Calculated properties

- Na3NbS2Se2 (Fmm2): OFR2 hole mass (harmonic mean over directions) 0.757 m_e
- Im-3m Ta(110) on Fd-3m Co3O4(110): r2SCAN+rVV10 shortest distance across 2.06 Å, interface dipole -0.31 eV
- NiRu2Sc3 (Cmmm, #65): DFT-r2SCAN density of states within about 0.2 eV of the Fermi level 0.444 states/eV per atom, Drude plasma energy (mean over directions) 5.221 eV, resistivity times mean free path, ρλ (mean over directions) 11.74 10⁻¹⁶ Ω m²
- a-As35Se34Sb31: r2SCAN+rVV10 (remark: a learned potential made the glass; its conductivities tend to be high) Cahill-Pohl minimum thermal conductivity at 300 K 0.29 W/(m K), Cahill-Pohl minimum thermal conductivity at high temperature 0.30 W/(m K), longitudinal speed of sound 2.42 km/s, transverse speed of sound 1.30 km/s
- GaZnCu2Si2P3S3 (P3_1, #144): DFT-HSE06 complexity factor of the electrons in HSE06 7.6, electron mass in HSE06, in the lightest direction 0.24 mₑ, electron mass in HSE06, in the heaviest direction 1.34 mₑ, least vertical distance from the electrons' band to the next, near its edge, in HSE06 0.01 eV, assured complexity factor of the electrons in HSE06 7.6, assured density-of-states mass of the electrons in HSE06 1.30 mₑ
- titanite-type CaGe2O5 (C2/c, #15), 4 GPa: rigid-ion Morse (force field) volume 11 Å³/atom; vs expt.: CaGe2O5 (P1) at ambient pressure: volume = 11.28 Å³/atom (diffraction)
- AgLaCaS3 (P2_1/m, #11): DFT-r2SCAN lowest optical phonon at the zone centre (negative if imaginary) 53.16 cm⁻¹, mean lattice thermal conductivity at 300 K 1.575 W/(m K), mean lattice thermal conductivity at 300 K with a single isotope of each element 1.579 W/(m K)
- FeNi (R3m, #160), Co substituting for Ni (site 1 of 4), doped with 25% cobalt: DFT-r2SCAN density of states within about 0.4 eV of the Fermi level 0.845 states/eV per atom, spin polarisation near the Fermi level -68.12 %, net spin moment of the cell 15.19 μB, largest spin moment on one atom 2.921 μB
- TiFePt14 (P4/mmm): DFT-r2SCAN volume 15 Å³/atom
- HP-VPP: r2SCAN+U bulk modulus 73 GPa
- Be3(PO4)2·2H2O (C2/c, #15): DFT-r2SCAN volume 9 Å³/atom; vs expt.: volume = 9.15 Å³/atom (diffraction)
- ordered Hf0.75Ti0.25C (Cmmm, #65): DFT-r2SCAN mean Bader basin volume (Hf) 10.9 Å³, mean Bader basin volume (Ti) 8.4 Å³, mean Bader basin volume (C) 13.6 Å³
- ScEuSi2O7 (C2, #5): DFT-r2SCAN energy above hull 8 meV/atom, cohesive energy 6.52 eV/atom, density 4.45 g/cm³
- Al2ZnSiN4 (Pm, #6): DFT-r2SCAN lowest optical phonon at the zone centre (negative if imaginary) 160.7 cm⁻¹
- LuZnGaO4 (P2/m), temperature: 600, bands: hse06, carriers: holes, doping: 19: strained cells' stresses (r2SCAN) longitudinal modulus, as AMSET was given it 264 GPa
- Co2TiO4 (cobalt orthotitanate) (Imma, #74): DFT-HSE06 sizes of the largest moments within atomic spheres (Co) 2.59 μB; vs expt.: Co2TiO4 (alloy, Fd-3m): ordered moment = 2.11 μB (for Co, 1.6 K, neutron powder diffraction)
- PtTiZr2Se8 (P2/m, #10), 4 GPa: r2SCAN+D3(BJ) lattice constant a 6.157 Å, lattice constant b 3.654 Å, lattice constant c 11.50 Å, density 6.785 g/cm³, mean distance to the nearest neighbour 2.559 Å, shortest distance from Zr to its first shell of neighbours 2.612 Å
- HfSrSi3O9 (P-6c2, #188), n-type conduction: r2SCAN + spin-orbit coupling Seebeck coefficient at 300 K (doping 1e+18 per cm³) -409 μV/K, Seebeck coefficient at 300 K (doping 1e+19 per cm³) -217 μV/K, Seebeck coefficient at 300 K (doping 1e+20 per cm³) -69 μV/K
- rhombohedral TlErS2(0001)/orthorhombic LiC(101) stack: r2SCAN+rVV10 work of separation 0.180 J/m², shortest distance across 2.88 Å, interface dipole 0.198 eV
- CuBa2Te3 (Cmcm, #63): DFT-r2SCAN volume 38 Å³/atom
- CuY (Pm-3m, #221): DFT-r2SCAN volume 21 Å³/atom
- RhBaSi3 (I4mm, #107): DFT-r2SCAN absorption of a small sphere in water (400 to 700 nm) 19 μm²/μm³, absorption of a small sphere in water (700 to 1350 nm) 5.1 μm²/μm³
- Fe2BiO (I41/amd): DFT-r2SCAN log moment slope with log volume 0.57, hydrostatic bulk modulus 83.5 GPa
- fcc scandium: DFT-r2SCAN plasma frequency 3.67 eV, rms Fermi velocity 3.70 ×10⁵ m/s, resistivity times mean free path 13.7 ×10⁻¹⁶ Ω m², spin polarisation of current 28 %